Simulation summary

r²SCAN+rVV10 gives Ba1 Se3 (space group P-42$_{1}$m) a F$_{vib}$(50 K) of 21 meV/atom, a F$_{vib}$(100 K) of 14 meV/atom, a F$_{vib}$(200 K) of -14 meV/atom, a F$_{vib}$(298 K) of -53 meV/atom, a F$_{vib}$(600 K) of -218 meV/atom and a F$_{vib}$(1000 K) of -495 meV/atom.
r²SCAN+rVV10 gives amorphous SnO$_{2}$-In$_{2}$O$_{3}$-SiO$_{2}$ (29.3 mol% SiO$_{2}$ and 22 mol% In$_{2}$O$_{3}$, balance SnO$_{2}$) (remark: a learned potential made the glass) a harmonic vibrational heat capacity per unit mass at 500 K of 0.491 J g⁻¹ K⁻¹ and a harmonic vibrational heat capacity per unit mass at 600 K of 0.511 J g⁻¹ K⁻¹.
SevenNet-l3i5 (machine-learned potential) gives F6 K1 Ru1 Tl1 (space group F-43m) a formation energy of -2.11 eV/atom.
r²SCAN+rVV10 predicts that trigonal SnS$_{2}$(0001) on monoclinic Lu$_{2}$Si$_{2}$O$_{7}$(010) has an ideal work of separation (W$_{sep}$) of 0.43 J m⁻², a closest atomic contact across the interface of 2.80 Å and an interfacial dipole of 0.10 eV.
r²SCAN gives Ca1 Pt1 Rh1 (space group Imma) a calculated band gap in the presence of spin-orbit coupling of 0.00 eV.
HSE06 gives Ba1 Nb2 O6 (space group P4/mmm) a calculated electronic band gap of 2.88 eV. Experimentally, Ba1 Nb2 O6 (C2221) has a band gap of 3.84 eV (powder, diffuse reflectance).
r²SCAN gives Cu1 Ga1 Hf1 Rh1 (space group F-43m) a calculated band gap in the presence of spin-orbit coupling of 0.00 eV.
PBE+D3 predicts that rhombohedral TiF$_{3}$ has a m$_{spin}$(Ti) of 0.72 Bohr magnetons.
r²SCAN gives Ge1 Na2 Se4 Zr1 (space group P2/m) a mean Na Bader volume of 9.6 Å^3, a mean Zr Bader volume of 13.9 Å^3, a mean Ge Bader volume of 17.3 Å^3 and a mean Se Bader volume of 34.6 Å^3.
r²SCAN+rVV10 gives C3H3F3LiNO3S (space group P21/c, monoclinic) an electron density-of-states effective mass of 10 m_0, a N$_{C}$ (300 K) of 8e+20 cm^-3, an energy separation between the two lowest conduction bands of 0.00 eV, a m$_{h}$ of 35 m_0, a density of states effective mass of holes of 16 m_0 and an effective density of states for holes at T = 300 K of 1.6e+21 cm^-3.
r²SCAN predicts that chalcopyrite CuAlSe$_{2}$ has an E$_{hull}$ of 0.0 meV/atom, an E$_{coh}$ of 3.89 eV/atom and a ρ of 4.77 g/cm³. When CuAlSe2 (I-42d) is measured, the density is 4.7 g/cm³ (chalcopyrite).
PBEsol predicts that Li1 Na2 Nb1 S4 (space group P-42m) has a VRH shear modulus G of 4.42 GPa, an E$_{VRH}$ of 11.51 GPa, a C$_{11}$ of 24.83 GPa, a C$_{12}$ of 2.43 GPa and a C$_{13}$ of 1.78 GPa.
PBEsol gives zinc-site lithium (LiZn) (4-fold site) in Ba2 Mg1 Si4 Zn3 (space group P-4m2) (substituted fraction x = 1/12) a substitutional energy of 0.20 eV.
r²SCAN gives N5 Sc8 (space group R-3m) an energy below which phonons contribute half of the electrical resistivity at 77 K of 27 meV.
r²SCAN gives Ni4 P4 Sc3 (space group Immm) an unscreened intraband plasma energy of 2.65 eV, a minimum principal-axis bare plasma energy ħω_p,min of 1.86 eV, a lowest plasmon frequency of 19.74 eV, a solar absorptance of an opaque sample of 50 %, a luminous transmittance of a 10 nm thick film of 24 % and a width of the photon-energy range with hyperbolic dispersion of 0.00 eV.
r²SCAN+rVV10 gives Cl1 H12 N7 P2 (space group P-1) an E$_{hull}$ of 11 meV/atom, an E$_{coh}$ of 3.70 eV/atom and a ρ of 1.70 g/cm³.
HSE06 + SOC predicts that Cd3 Mg1 O4 (space group Cmmm) has an undoped electrical conductivity over relaxation time along the a axis at 900 K of 0.0031 ×10¹⁸ per Ω m s, an undoped conductivity σ along lattice vector b divided by scattering time τ at 900 K of 0.0033 ×10¹⁸ per Ω m s and a σ$_{c}$/τ (undoped, 900 K) of 0.0031 ×10¹⁸ per Ω m s.
HSE06 + SOC gives holes in pyrochlore Tl$_{2}$Pt$_{2}$O$_{7}$ a maximum S²σ/τ at 300 K of 4.4 ×10¹⁰ W/(m K² s), a maximum S²σ/τ at 600 K of 12 ×10¹⁰ W/(m K² s) and a maximum S²σ/τ at 900 K of 21 ×10¹⁰ W/(m K² s).
HSE06 predicts that Na2SrBe2F8 (space group R-3m) has a calculated lowest direct bandgap of 9.47 eV and a calculated band gap in the presence of spin-orbit coupling of 9.47 eV.
r²SCAN predicts that Cs2 O12 Pu3 Y1 (space group C2/m) has a hole effective mass m$_{h}$* at 26° from the (001) normal of 3.9 m_0, a m$_{h}$* (∥ b) of 6.5 m_0 and an effective hole mass 5° away from the [10−1] direction of 21 m_0.
r²SCAN gives Cd1 F6 Rb1 Rh1 (space group Imma) an effective mass of electrons along the crystallographic a axis of 0.69 m_0, an effective mass of electrons along the crystallographic c axis of 23 m_0 and a b-axis electron effective mass of 29 m_0.
r²SCAN+U shifted to the HSE06 gap predicts that Cl8 Na2 Pb1 U1 (space group P2/m) has a static index of refraction (electronic only) of 1.74, a clamped-ion dielectric permittivity ε(∞) of 3.02, a refractive index at a wavelength of 589 nm of 1.77, a birefringence Δn at long wavelengths of 0.077 and a birefringence (λ = 589 nm) of 0.085.
HSE06 predicts that Ba2 O4 V1 (space group Pnma) has a largest sphere-integrated V moment magnitude of 0.70 Bohr magnetons.
r²SCAN gives La2Rh3SnGe4 (space group P-4m2) an unscreened intraband plasma energy of 4.01 eV, a minimum principal-axis bare plasma energy ħω_p,min of 1.85 eV, a lowest plasmon frequency of 15.39 eV, a solar absorptance of an opaque sample of 45 %, a luminous transmittance of a 10 nm thick film of 28 % and a width of the photon-energy range with hyperbolic dispersion of 0.00 eV.
SevenNet-0 (machine-learned potential) gives Ag6 Cu1 In4 Ni1 (space group Cm) a transverse sound velocity v$_{t}$ of the polycrystalline aggregate of 1.270 km s⁻¹ and a Debye temperature (elastic) of 162.7 K.
evGW0 from r²SCAN gives chalcopyrite GaAlAs2 (space group I-42d) an evGW0 direct band gap of 2.39 eV.
r²SCAN with HSE06 band edges predicts that N on O's site in KNa2P3O9 (space group P-1) (site 2i at 0.15 0.87 0.35) has a ZPL position for electron capture by a center of charge 0 of 4.58 eV, a lattice relaxation energy for electron capture by the 0 charge state of 1.45 eV, a mean phonon energy ħω for electron capture at q = 0 of 80 meV, a Huang–Rhys factor S (lower bound, electron capture, q = 0) of 18.1, a classical ΔE$_{b}$ for nonradiative electron capture at charge 0 of 1.68 eV and a free-to-bound emission peak (radiative electron capture, initial q = 0) of 3.13 eV.
PBEsol predicts that tantalum-site niobium (NbTa) (site 1 of 2) in La1 O8 Ta2 Y1 (space group C2) (substituted fraction x = 1/4) has a calculated maximum gap around the Fermi energy of 3.701 eV and a calculated ε(lowest unoccupied) − ε(highest occupied) of 3.701 eV.
r²SCAN gives Ag4 Au1 Sn1 (space group Amm2) a PDOS(E$_{F}$) of silver 4d orbitals per eV per atom of Ag of 0.044, a PDOS(E$_{F}$) of gold 5d orbitals per eV per atom of Au of 0.058, a PDOS(E$_{F}$) of tin 5s orbitals per eV per atom of Sn of 0.087 and a PDOS(E$_{F}$) of tin 5p orbitals per eV per atom of Sn of 0.42.
r²SCAN with HSE06 band edges gives antimony-site silicon (SiSb) in Ge1 O6 Sb1 Sc1 (space group P4$_{2}$nm) (remark: further charges may be stable) a ZPL position for electron capture by a center of charge 0 of 2.63 eV, a lattice relaxation energy for electron capture by the 0 charge state of 1.22 eV, a mean phonon energy ħω for electron capture at q = 0 of 65 meV, a Huang–Rhys factor S (lower bound, electron capture, q = 0) of 18.8, a classical ΔE$_{b}$ for nonradiative electron capture at charge 0 of 0.41 eV and a free-to-bound emission peak (radiative electron capture, initial q = 0) of 1.41 eV.
HSE06 + SOC gives holes in Cs1 S3 (space group P-1) a maximum S²σ/τ at 300 K of 5.9 ×10¹⁰ W/(m K² s) and a maximum S²σ/τ at 600 K of 6.7 ×10¹⁰ W/(m K² s).
r²SCAN predicts that Mg1 Sc2 Zr2 (space group P-3m1) has a bulk modulus of 64 GPa.